{"compound": "SrScIr2Ga2", "space_group": "P-3m1, no. 164", "method": "PBEsol", "lowest zone-center optical phonon frequency (negative if imaginary) [1/cm]": 86.95}
{"compound": "Ba2ZnSbSe5", "space_group": "Cmc21, no. 36", "method": "r²SCAN+rVV10", "EFG V_zz (Zn) [×10²¹ V/m²]": 6.29, "EFG asymmetry parameter η at the Zn site": 0.37, "Zn quadrupolar coupling constant C_Q (absolute value) [MHz]": 18.5, "highest pure quadrupole resonance frequency of zinc [MHz]": 5.42, "EFG V_zz (Sb) [×10²¹ V/m²]": -8.03, "EFG asymmetry parameter η at the Sb site": 0.41}
{"compound": "scandium diboride (11-20)/Ba4As2O (001) contact", "method": "r²SCAN+rVV10 with HSE06 band edges", "remark": "this method failed a lab check: a barrier's change between two metals on one substrate", "electron barrier height [eV]": -0.185, "hole barrier height [eV]": 1.32}
{"compound": "Y2Ti3Si4", "space_group": "P21/c, no. 14", "system": "(100) surface, terminated by Si over Y", "method": "r2SCAN", "site-projected magnetic moment of the outermost Ti atoms [Bohr magnetons]": 0.28}
{"compound": "Ag2HgSnSSe3", "space_group": "Cm, no. 8", "system": "Ga_Hg center, 1 in every 4 substituted", "method": "TPSS", "remark": "doubtful: it includes the strain energy of another functional's geometry", "ΔE_sub [eV]": -0.59}
{"compound": "Ni7PtSi8", "space_group": "P-1, no. 2", "system": "at T = 600 K", "method": "r2SCAN", "remark": "metallic, and in good metals electrons carry most of the heat; the lattice part leaves out scattering by electrons, so may be too high", "lattice thermal conductivity [W/(m·K)]": 2.5, "lattice thermal conductivity without isotope scattering [W/(m·K)]": 2.5, "κ_lat (grain size 100 nm) [W/(m·K)]": 2.0, "lattice thermal diffusivity [mm²/s]": 0.78, "C_V per unit volume [MJ/(m³ K)]": 3.24, "heat-capacity-weighted anharmonic linewidth (% of frequency)": 2.7}
{"compound": "TaV2C2", "space_group": "R-3m, no. 166", "method": "r2SCAN", "V quadrupolar coupling constant C_Q (absolute value) [MHz]": 1.71, "highest pure quadrupole resonance frequency of vanadium [MHz]": 0.366, "EFG V_zz (C) [×10²¹ V/m²]": 0.25, "EFG asymmetry parameter η at the C site": 0.00}
{"compound": "BaB2S4", "space_group": "R-3c, no. 167", "system": "(0001) surface, terminated by Ba over 3 S", "method": "r²SCAN+rVV10", "filled surface-state level above E_v [eV]": 0.62, "direction-averaged surface stress (tensile positive) [N/m]": -0.7}
{"compound": "In3GaN4", "space_group": "Cm", "system": "Dy on In's site, site 2a at 0.24 0 0.91, in equilibrium with the phases into which the crystal would decompose", "method": "r²SCAN with HSE06 band edges", "E_form (E_F at midgap) [eV]": 0.67}
{"compound": "MnGaGe", "space_group": "P4/nmm", "system": "-1% biaxial strain in the (001) plane", "method": "PBEsol", "unit-cell edge length a [Å]": 3.853, "cell parameter along the c axis [Å]": 5.795, "D_calc [g/cm3]": 7.616, "mean NN distance [Å]": 2.495, "minimum first-shell coordination distance d_min of Mn [Å]": 2.503, "largest Mn–ligand distance in the first coordination shell [Å]": 2.724, "measured": "unstrained MnGaGe (Cu2Sb type, P4/nmm): a = 3.963, c = 5.895 Å"}
{"compound": "ordered AlSb0.5As0.5", "space_group": "I-42d, no. 122", "method": "HSE06 with spin-orbit coupling", "computed electronic band gap [eV]": 1.68}
{"compound": "YbPt2", "space_group": "Fd-3m, no. 227", "method": "r2SCAN", "ω_p [eV]": 4.33, "root-mean-square Fermi velocity [×10⁵ m/s]": 3.27, "interconnect figure of merit ρλ [×10⁻¹⁶ Ω m²]": 9.68}
{"compound": "Sc4C3 (100) on top of hafnium oxide (010) [Pbca]", "method": "r²SCAN+rVV10", "minimum distance across the interface d_min [Å]": 1.98}
{"compound": "Sr2GeSe4", "space_group": "Ama2, no. 40", "method": "HSE06", "computed minimum direct energy gap [eV]": 2.75, "measured": "band gap 2.0 eV (optical)"}
{"compound": "ordered In0.75Al0.25As", "space_group": "P-43m, no. 215", "system": "conduction electrons", "method": "HSE06+SOC", "thermoelectric power (TEP) at 900 K with doping of 1e+18 per cubic centimetre [μV K⁻¹]": -297, "thermoelectric power (TEP) at 900 K with doping of 1e+19 per cubic centimetre [μV K⁻¹]": -132}
{"compound": "Ti3W(PO4)6", "space_group": "R3, no. 146", "method": "r2SCAN", "phonon cutoff frequency [1/cm]": 1284, "zone-center wavenumber ν_LO of the highest longitudinal mode [1/cm]": 1284, "phonon band center [1/cm]": 509, "Debye temperature from the first moment of the phonon density of states [K]": 977, "largest gap in the phonon spectrum [1/cm]": 196, "vibrational energy at 0 K [meV per atom]": 94.7}
{"compound": "ordered K0.25Li0.75MnF3", "space_group": "Im-3, no. 204", "method": "HSE06", "computed minimum direct energy gap [eV]": 5.52}
{"compound": "Rh2GaSi", "space_group": "P4/mmm, no. 123", "method": "r2SCAN", "silicon 3p occupation number per atom": 2.6, "Si 3p-band center vs. E_F (occupied states) [eV]": -5.71}
{"compound": "Ti3Mo3PtAl", "space_group": "R3, no. 146", "method": "LDA", "formation energy [eV/atom]": -0.42}
{"compound": "Rb2SnClBr5", "space_group": "I4mm, no. 107", "method": "PET-OMAD-S (machine-learned potential)", "formation energy [eV/atom]": -1.37}
{"compound": "cuspidine-type La4Ga2O9", "system": "neutral V_O center, 4e (0.07, 0.75, 0.88), O-rich environment", "method": "r2SCAN", "defect formation enthalpy ΔH_f [eV]": 4.14}
{"compound": "ZrVRu2", "space_group": "Fm-3m, no. 225", "method": "r2SCAN", "interband part of Im ε(ω) at a photon energy of 0.5 eV": 53, "interband part of Im ε(ω) at a photon energy of 0.75 eV": 46, "interband part of Im ε(ω) at a photon energy of 1 eV": 37, "interband part of Im ε(ω) at a photon energy of 1.25 eV": 34, "interband part of Im ε(ω) at a photon energy of 1.5 eV": 32, "interband part of Im ε(ω) at a photon energy of 2 eV": 36}
{"compound": "BaCuSnSb", "space_group": "Cmcm, no. 63", "method": "r²SCAN+rVV10", "EFG V_zz (Ba) [×10²¹ V/m²]": 2.13, "EFG asymmetry parameter η at the Ba site": 0.12, "Ba quadrupolar coupling constant C_Q (absolute value) [MHz]": 12.1, "highest pure quadrupole resonance frequency of barium [MHz]": 6.08, "EFG V_zz (Cu) [×10²¹ V/m²]": -0.96, "EFG asymmetry parameter η at the Cu site": 0.06}
{"compound": "MoRu", "space_group": "Pm-3m, no. 221", "method": "PBEsol+SOC", "magnitude of the largest atomic orbital magnetic moment [Bohr magnetons]": 0.006}
{"compound": "K(HF)(H2PO4)", "space_group": "P21/c, no. 14", "system": "conduction electrons", "method": "HSE06+SOC", "thermoelectric power (TEP) at 600 K with doping of 1e+18 per cubic centimetre [μV K⁻¹]": -500, "thermoelectric power (TEP) at 600 K with doping of 1e+19 per cubic centimetre [μV K⁻¹]": -304, "thermoelectric power (TEP) at 600 K with doping of 1e+20 per cubic centimetre [μV K⁻¹]": -131}
{"compound": "C12H9CoO4", "space_group": "C2/c", "method": "HSE06", "computed electronic band gap [eV]": 4.10}
{"compound": "In2SnI4", "space_group": "C2/m, no. 12", "system": "under 2 GPa pressure", "method": "optB88-vdW", "computed minimum direct band gap [eV]": 0.222}
{"compound": "ordered GeTe0.25Se0.75", "space_group": "R3m, no. 160", "system": "neutral V_Ge center, 3a site (0, 0, 0), Ge-rich conditions", "method": "r²SCAN+rVV10", "formation energy before geometry optimization [eV]": 0.20, "change in net magnetisation [Bohr magnetons]": 0.0}
{"compound": "C12H10Eu2O16", "space_group": "P-1, no. 2", "system": "(1-10) surface, terminated by H over half a layer of O and H", "method": "r²SCAN+rVV10", "filled surface-state level above E_v [eV]": 0.14, "direction-averaged surface stress (tensile positive) [N/m]": 0.5}
{"compound": "NbPtGe", "space_group": "Pnma", "system": "(001) surface, 3.7 Å film", "method": "r2SCAN", "mean NN distance [Å]": 2.525, "separation of the film's two opposite outermost atomic planes [Å]": 2.604, "minimum interatomic distance [Å]": 2.463}
{"compound": "TiO2", "space_group": "I4/mmm, no. 139", "method": "r2SCAN", "EFG V_zz (Ti) [×10²¹ V/m²]": 1.48, "EFG asymmetry parameter η at the Ti site": 0.47, "Ti quadrupolar coupling constant C_Q (absolute value) [MHz]": 8.82, "highest pure quadrupole resonance frequency of titanium [MHz]": 1.85, "measured": "TiO2 (I41/amd): quadrupole coupling 4.79 MHz (for Ti, for ⁴⁹Ti, at room temperature, by nuclear magnetic resonance, on a powder); TiO2 (P42/mnm): field gradient asymmetry 0.19 (for Ti, at room temperature, by nuclear magnetic resonance, on a powder)"}
{"compound": "CaMg3Zn", "space_group": "P21/m, no. 11", "method": "r2SCAN", "11 component of the elastic stiffness tensor in Voigt notation [GPa]": 59.0, "12 component of the elastic stiffness tensor in Voigt notation [GPa]": 33.6, "13 component of the elastic stiffness tensor in Voigt notation [GPa]": 18.7, "22 component of the elastic stiffness tensor in Voigt notation [GPa]": 36.5, "23 component of the elastic stiffness tensor in Voigt notation [GPa]": 31.2, "33 component of the elastic stiffness tensor in Voigt notation [GPa]": 67.1}